{"compound": "Zr5N6", "space_group": "C2/m", "method": "r2SCAN, quasi-harmonic to first order, at constant pressure, with the electrons' part, if any", "constant-pressure heat capacity Cp at 300 K computed with the r2SCAN functional [J/(mol K)]": 220}
{"compound": "mattagamite (cobalt ditelluride) (CoTe2)", "method": "r2SCAN, quasi-harmonic to first order, at constant pressure, with the electrons' part, if any", "constant-pressure heat capacity Cp at 300 K computed with the r2SCAN functional [J/(mol K)]": 73.8, "measured": "heat capacity = 75.24 J/(mol K) (298.15 K, adiabatic-shield calorimetry)"}
{"compound": "Y₃AlN", "space_group": "Pm-3m, no. 221", "method": "r2SCAN, quasi-harmonic to first order, at constant pressure, with the electrons' part, if any", "constant-pressure heat capacity Cp at 300 K computed with the r2SCAN functional [J/(mol K)]": 115.0}
{"compound": "MnP-type nickel monosilicide (NiSi)", "space_group": "Pnma, no. 62", "method": "r2SCAN, quasi-harmonic to first order, at constant pressure, with the electrons' part, if any", "constant-pressure heat capacity Cp at 300 K computed with the r2SCAN functional [J/(mol K)]": 44.4, "measured": "heat capacity = 10.9 cal/(mol K) (293 K)"}
{"compound": "wolframite indium orthoniobate (InNbO4)", "method": "r2SCAN, quasi-harmonic to first order, at constant pressure, with the electrons' part, if any", "constant-pressure heat capacity Cp at 300 K computed with the r2SCAN functional [J/(mol K)]": 114.6}
{"compound": "Cs₃VTe₄", "space_group": "Pnma, no. 62", "method": "r2SCAN+rVV10, quasi-harmonic to first order, at constant pressure, with the electrons' part, if any", "constant-pressure heat capacity Cp at 300 K computed with the r2SCAN functional [J/(mol K)]": 200.8}
{"compound": "NiZr(BO₃)₂", "space_group": "R-3, no. 148", "method": "r2SCAN, quasi-harmonic to first order, at constant pressure, with the electrons' part, if any", "constant-pressure heat capacity Cp at 300 K computed with the r2SCAN functional [J/(mol K)]": 159}
{"compound": "CaB2O4", "space_group": "Pbcn", "method": "r2SCAN, quasi-harmonic to first order, at constant pressure, with the electrons' part, if any", "constant-pressure heat capacity Cp at 300 K computed with the r2SCAN functional [J/(mol K)]": 104.3, "measured": "heat capacity = 103.98 J/(mol K) (single crystal, 298 K)"}
{"compound": "AlB2-type YB2", "space_group": "P6/mmm", "method": "r2SCAN, quasi-harmonic to first order, at constant pressure, with the electrons' part, if any", "constant-pressure heat capacity Cp at 300 K computed with the r2SCAN functional [J/(mol K)]": 55.5}
{"compound": "Tm₁₃In₂", "space_group": "C2/m, no. 12", "method": "r2SCAN+rVV10, quasi-harmonic to first order, at constant pressure, with the electrons' part, if any", "constant-pressure heat capacity Cp at 300 K computed with the r2SCAN functional [J/(mol K)]": 384}
{"compound": "LaLuAl₄", "space_group": "R-3m, no. 166", "method": "r2SCAN+rVV10, quasi-harmonic to first order, at constant pressure, with the electrons' part, if any", "constant-pressure heat capacity Cp at 300 K computed with the r2SCAN functional [J/(mol K)]": 142.2}
{"compound": "scheelite-type YAsO4", "space_group": "I41/a", "method": "r2SCAN, quasi-harmonic to first order, at constant pressure, with the electrons' part, if any", "constant-pressure heat capacity Cp at 300 K computed with the r2SCAN functional [J/(mol K)]": 109.8, "measured": "YAsO4 (I41/amd): heat capacity = 120.75 J/(mol K) (single crystal, 298.15 K)"}
{"compound": "Cr2AlC MAX phase", "space_group": "P63/mmc", "method": "r2SCAN, quasi-harmonic to first order, at constant pressure, with the electrons' part, if any", "constant-pressure heat capacity Cp at 300 K computed with the r2SCAN functional [J/(mol K)]": 80.0, "measured": "heat capacity = 84 J/(mol K) (ceramic, 298 K)"}
{"compound": "CdAsP", "space_group": "I2₁2₁2₁, no. 24", "method": "r2SCAN, quasi-harmonic to first order, at constant pressure, with the electrons' part, if any", "constant-pressure heat capacity Cp at 300 K computed with the r2SCAN functional [J/(mol K)]": 69.3}
{"compound": "zircon-type hafnium(IV) silicate (HfSiO4)", "method": "r2SCAN, quasi-harmonic to first order, at constant pressure, with the electrons' part, if any", "constant-pressure heat capacity Cp at 300 K computed with the r2SCAN functional [J/(mol K)]": 100.2}
{"compound": "Sc2Fe3Co", "space_group": "P4332", "method": "r2SCAN, quasi-harmonic to first order, at constant pressure, with the electrons' part, if any", "constant-pressure heat capacity Cp at 300 K computed with the r2SCAN functional [J/(mol K)]": 140.4}